Simulation summary

Crystal  Space group  Case  lab value  Functional  Remark  Result
RuP$_2$  Immm  -  RuP2 (Pnnm): volume = 14.42 Å³/atom (diffraction)  GGA-PBE  -  mean atomic volume 15.0 Å³ per atom
rutile GeO$_2$  -  -  -  r²SCAN  -  Fröhlich α$_e$ 1.13; large electron polaron binding energy 98.9 meV; Fröhlich coupling constant for holes 2.52; large hole polaron binding energy 226.5 meV; clamped-ion dielectric constant ε$_∞$ for polaron modeling 4.01; static dielectric constant ε$_0$ in the Fröhlich polaron model 12.9
Li$_2$CdSi  P2/m  -  -  r²SCAN  -  density 3.90 g/cc; E$_{coh}$ per atom 2.41 eV per atom; DOS at the Fermi level 0.11 per eV per atom
hexagonal NbB$_2$  -  -  superconducting temperature = 5.2 K (AlB2 type)  isotropic Eliashberg theory in PBEsol  -  superconducting critical temperature T$_c$ from the isotropic Eliashberg equations 8.6 K
A-type Pr2O3  P-3m1  -  -  r²SCAN  -  high-frequency dielectric constant ε$_∞$ 4.42; lowest zone-center optical phonon frequency 106 cm-1; frequency of the highest optical mode at the Γ point (LO–TO splitting included) 581 cm-1; mean infrared-active phonon frequency 215 cm-1
yellow-phase CsSnI$_3$  -  -  -  r²SCAN+rVV10  -  density 4.84 g/cc; energy above the convex hull of competing phases -22 meV atom⁻¹; E$_{coh}$ per atom 2.79 eV per atom
RbK4NaO3  P4/nmm  -  -  HSE  -  calculated E$_{gap}$ 3.16 eV
Co$_2$NiSi$_6$  I4/mmm  Si$_{i}^{0}$ center, 45-atom cell  -  GGA-PBE  -  average DOS within approximately ±0.4 eV of the Fermi level 0.216 states/eV per atom
CrSiO3(OH)  Pm  -  -  r²SCAN+U  -  density 4.41 g/cc; energy above the convex hull of competing phases 130 meV atom⁻¹
AlB3N4  P-4m2  -2.25% biaxial strain in the (100) plane, other dimensions held  -  GGA-PBEsol  -  calculated E$_{gap}$ 2.95 eV
Ti$_2$Li  P6$_3$/mmc  -  -  PET-OMat-S (machine-learned potential)  -  lowest zone-centre optic mode frequency (negative when imaginary) 121.7 cm-1
Ti$_2$PtAl  P4/mmm  -  -  GGA-PBEsol  -  heat of formation -0.61 eV per atom
Pd3BiH  Pm-3m  (221) surface  -  r²SCAN+rVV10  -  surface energy per unit area 0.93 J m⁻²
TiWAlC  P$\bar{6}$m2  -  -  GGA-PBEsol  -  compression modulus 187 GPa
SmPtSi  I4$_1$md  (112) surface plane  -  r²SCAN  -  surface energy per unit area 1.27 J m⁻²
NaReO4  I41/a  -  a = 5.37, c = 11.74 Å (H0_4 type)  GGA-PBEsol  doubtful  unit-cell parameter c 11.55 Å